First-principles data

When a (11-20)-oriented film of CTa2 (about 8 Å thick, with Cr for the outermost Ta) is calculated with r2SCAN, the density of electronic states g(E) within roughly 0.2 eV on either side of the Fermi level is 0.685 states/eV per atom, the spin polarisation in the vicinity of the Fermi level is -14.98 % and the maximum local spin moment is 2.545 Bohr magnetons.

When RuPtW2 (Amm2, #38) is calculated with vdW-DF3-opt2, the density of electronic states g(E) within roughly 0.2 eV on either side of the Fermi level is 0.876 states/eV per atom.

We ran optB88-vdW on beta-molybdenum monoboride (Cmcm, #63) (+1% biaxial strain in the (010) plane) and found that its density of electronic states g(E) within roughly 0.2 eV on either side of the Fermi level is 0.467 states/eV per atom, its mean Fermi velocity ⟨v_F⟩ is 5.564 10⁵ m/s, its E_strained − E_unstrained is 3.539 meV per atom and its half-trace of the in-plane stress tensor (compression negative) is 5.029 GPa.

When AuPd2La (Pmma, #51) is calculated with HSE06, the density of electronic states g(E) within roughly 0.2 eV on either side of the Fermi level is 0.243 states/eV per atom.

When fct PtCo (+2.4% uniaxial strain along [110], other dimensions held) is calculated with LAK, the density of electronic states g(E) within roughly 0.2 eV on either side of the Fermi level is 0.803 states/eV per atom, the mean Fermi velocity ⟨v_F⟩ is 4.400 10⁵ m/s, the spin polarisation in the vicinity of the Fermi level is -65.80 %, the maximum local spin moment is 2.310 Bohr magnetons, the E_strained − E_unstrained is 3.589 meV per atom and the σ_uniaxial (tensile > 0) is 3.850 GPa. When PtCo (P4/mmm) is measured, the ordered moment is 1.7 μB (for Co, on a powder).

When the (10-10) InSc2N surface (P63/mmc, #194) (8.4 Å film) is calculated with LDA, the density of electronic states g(E) within roughly 0.2 eV on either side of the Fermi level is 0.867 states/eV per atom.

When Hf6CO2 (P-31m, #162) is calculated with LDA, the density of electronic states g(E) within roughly 0.2 eV on either side of the Fermi level is 0.809 states/eV per atom.

We ran LDA on Co6WTa (P4/mmm, #123) and found that its density of electronic states g(E) within roughly 0.2 eV on either side of the Fermi level is 0.906 states/eV per atom.